{"formula": "Ba5Gd8Zn4O21 (I4/m, Z = 2, diffraction)", "source": "lab-measured", "cell volume V [Å³]": 1120}
{"formula": "ThCl4 (β (tetragonal), I41/amd, 20 atoms per cell)", "source": "lab-measured", "cell volume V [Å³]": 540}
{"formula": "Re2N (P63/mmc, Z = 2)", "source": "lab-measured", "cell volume V [Å³]": 69}
{"formula": "PuFe2 (Cu2Mg type, Fd-3m, Z = 8)", "source": "lab-measured", "cell volume V [Å³]": 372}